Calculations on BiPdIrO6 [P4_2nm] with r2SCAN yield an iridium 5d occupation number per atom of 6.5, a centroid of the occupied Ir 5d PDOS (EF = 0) of -4.11 eV, an oxygen 2p occupation number per atom of 4.9 and a centroid of the occupied O 2p PDOS (EF = 0) of -4.35 eV.
Calculations on RbErMgCl6 [P-31c] with r2SCAN+rVV10 yield an effective mass of electrons of 3.20 m_0.
Calculations on cubic PtIn2(111)/tetragonal Bi2O2Se(101) with r2SCAN+rVV10 (remark: this method failed a lab check: work of separation) yield a W_sep of 0.733 J m⁻².
Calculations on magnesium incorporated on the gallium sublattice in CuPt-ordered GaAlAs2 [R3m] (Δμ at the growth limit of lowest defect ΔHf) with r2SCAN with HSE06 band edges yield a formation energy (charge 0, Fermi level at VBM) of 1.23 eV and a formation energy (charge -1, Fermi level at VBM) of 1.27 eV.
Calculations on V4Mo3Fe [P4/mmm] with r2SCAN yield an average Bader volume per V atom of 10.8 Å³, an average Bader volume per Mo atom of 17.7 Å³ and an average Bader volume per Fe atom of 15.2 Å³.
Calculations on Sr2CaO3 [Fddd] with r2SCAN yield a ρ of 4.55 g/cm3, a formation energy ΔEcp relative to the most competing phases of 26 meV/atom and a crystal binding energy relative to isolated atoms of 5.40 eV atom⁻¹.
With PET-OMAD-S (machine-learned potential), we obtain for Mg3Hg4S5Se2 [R3m] a GH of 12.95 GPa, a Hill Young's modulus EH of 35.99 GPa, a C11 of 74.21 GPa, a C12 of 49.81 GPa, a C13 of 40.09 GPa and a C33 of 80.16 GPa.
Calculations on Ac3Ga6O14 [P321] with r2SCAN yield a volume of 13.7 A^3/atom.
With r2SCAN, we obtain for Sc6MnSn2 [P-62m] an ε″ (interband, 0.5 eV) of 30, an ε″ (interband, 0.75 eV) of 32, an ε″ (interband, 1 eV) of 31, an ε″ (interband, 1.25 eV) of 26, an ε″ (interband, 1.5 eV) of 18 and an ε″ (interband, 2 eV) of 13.
Calculations on Ca3Sb2S4Te2 [R-3m] (+0.75% (0001) biaxial strain) with r2SCAN+D3(BJ) yield a lowest zone-centre optic mode frequency (negative when imaginary) of 24.79 1/cm.
With r2SCAN+rVV10 shifted to the HSE06 gap, we obtain for C32H30O8S2 [P-1] a computed absorption onset relative to the band gap of 0.01 eV, a direct absorption onset at α = 10 μm⁻¹ of 3.26 eV, an α at 589 nm (direct transitions only) of 0.00 per μm and a limiting efficiency of a 0.5-micrometre-thick solar cell based on the direct absorption spectrum of 23.4 %.
With r2SCAN+rVV10, we obtain for Cs3La2NpTe6 [C2/m] an energy above the convex hull of 0.0 meV/atom, a crystal binding energy relative to isolated atoms of 4.21 eV atom⁻¹ and a ρ of 5.50 g/cm3.
With r2SCAN+rVV10, we obtain for La8AsSe3S4 [R-3m] an average Bader volume per La atom of 23.0 Å³, an average Bader volume per As atom of 34.1 Å³, an average Bader volume per Se atom of 32.7 Å³ and an average Bader volume per S atom of 28.3 Å³.
With r2SCAN+rVV10, we obtain for BaMgAs2 [Fmm2] (remark: has imaginary modes) a most negative phonon frequency of -118 1/cm.
With r2SCAN with spin–orbit coupling, we obtain for BaMnTeO6 [P312] a magnetocrystalline anisotropy K of 0.045 MJ/m³ and a magnetocrystalline anisotropy energy of 0.037 meV per magnetic atom.
Calculations on LaCo2Al9 [I41/amd] with r2SCAN yield a magnitude of CQ(Co) of 19.7 MHz and a highest nuclear quadrupole resonance frequency of cobalt of 4.21 MHz.
With r2SCAN, we obtain for CrV2Te3Se [Cm] a Fermi-level DOS including spin-orbit effects of 0.28 per eV per atom.
With r2SCAN with spin–orbit coupling, we obtain for Tl2InVF6 [P-1] a spin part of the magnetisation of 0.13 T.
Calculations on a hydrogen interstitial in yttrium oxyfluoride [Pnma] (Δμ at the growth limit of lowest defect ΔHf) with r2SCAN with HSE06 band edges yield a formation energy (charge +1, Fermi level at VBM) of -1.68 eV and a formation energy (charge -1, Fermi level at VBM) of 5.72 eV.
With OFR2, we obtain for ScNbGe [P4/nmm] a computed energy band gap of 0.00 eV.
Calculations on CoMn5S8 [F-43m] with r2SCAN yield an ε″ (interband, 0.5 eV) of 30, an ε″ (interband, 0.75 eV) of 23, an ε″ (interband, 1 eV) of 13, an ε″ (interband, 1.25 eV) of 10, an ε″ (interband, 1.5 eV) of 4.7 and an ε″ (interband, 2 eV) of 8.5.
Calculations on rhombohedral silver bismuth selenide [R-3m] with r2SCAN yield a bandgap (r2SCAN, SOC not included) of 0.50 eV. When AgBiSe2 (P-3m1) is measured, the band gap is 0.6 eV (at an unstated temperature).
With r2SCAN+rVV10, we obtain for amorphous Sb35As20Sn15Se30 (remark: a learned potential made the glass; this method failed its lab check; its conductivities tend to be low) an Allen–Feldman thermal conductivity κAF at 300 K of 0.175 W/m·K and a thermal diffusivity (300 K) of 0.127 mm²/s.
With r2SCAN, we obtain for a (103)-oriented RbSnBi surface [I-42d] an E_surf of 0.21 J m⁻².